Simulation summary

Calculations on Ag<sub>3</sub>GeF<sub>7</sub> [R3m] (-3% uniaxial strain along [11-20]) with PBEsol yield a lattice constant c of 9.931 Å, a density of 6.202 g/cm³, a mean distance to the nearest neighbour of 2.046 Å, a shortest distance from Ag to its first shell of neighbours of 2.368 Å, a longest distance from Ag to its first shell of neighbours of 2.717 Å and a mean transverse strain of 1.359 %.
With PBEsol, we obtain for Mg<sub>2</sub>ZnO<sub>3</sub> [I4/mmm] (+0.5% biaxial strain in the (100) plane) a lattice constant c of 12.74 Å, a density of 4.694 g/cm³, a mean distance to the nearest neighbour of 2.114 Å, a shortest distance from Mg to its first shell of neighbours of 2.109 Å, a longest distance from Mg to its first shell of neighbours of 2.121 Å and a strain normal to the (100) plane of -0.286 %.
Calculations on HfMo<sub>2</sub>O<sub>8</sub> [P-3m1] (-2.4% biaxial strain in the (0001) plane) with HSE06+D3 (remark: doubtful: two programs disagree under rVV10) yield a lattice constant c of 6.388 Å and a strain normal to the (0001) plane of 4.535 %.
Calculations on BaFe<sub>4</sub>O<sub>7</sub> [P6<sub>3</sub>/m] (+0.75% uniaxial strain along [1-100]) with HSE06 (remark: not the ground state) yield a lattice constant c of 13.81 Å, a density of 4.852 g/cm³, a mean distance to the nearest neighbour of 1.980 Å, a shortest distance from Fe to its first shell of neighbours of 1.870 Å, a longest distance from Fe to its first shell of neighbours of 2.077 Å and a mean transverse strain of -0.245 %. Experiment gives unstrained BaFe4O7 (P63/m) a = 5.16, c = 13.811 Å (diffraction).
With r2SCAN, we obtain for CaPtGa<sub>2</sub>Sn [Fmm2] a lattice constant c of 11.67 Å, a density of 7.700 g/cm³, a mean distance to the nearest neighbour of 2.696 Å and a mean distance from Pt to its 5 nearest neighbours of 2.544 Å.
Calculations on Pb<sub>4</sub>S<sub>2</sub>SeTe [P4mm] (+1.5% uniaxial strain along [100]) with HSE06 yield a lattice constant c of 12.53 Å, a density of 7.606 g/cm³, a mean distance to the nearest neighbour of 2.901 Å, a shortest distance from S to its first shell of neighbours of 2.789 Å, a longest distance from S to its first shell of neighbours of 3.148 Å and a mean transverse strain of -0.522 %.
Calculations on a Cu atom occupying a Sn lattice site in Sn<sub>2</sub>TiO<sub>4</sub> [P4<sub>2</sub>/mbc] (1 in 8) with r2SCAN yield a lattice constant c of 5.952 Å, a mean distance from the doped site to its 3 nearest neighbours of 1.882 Å and a change in volume per atom of -1.491 %.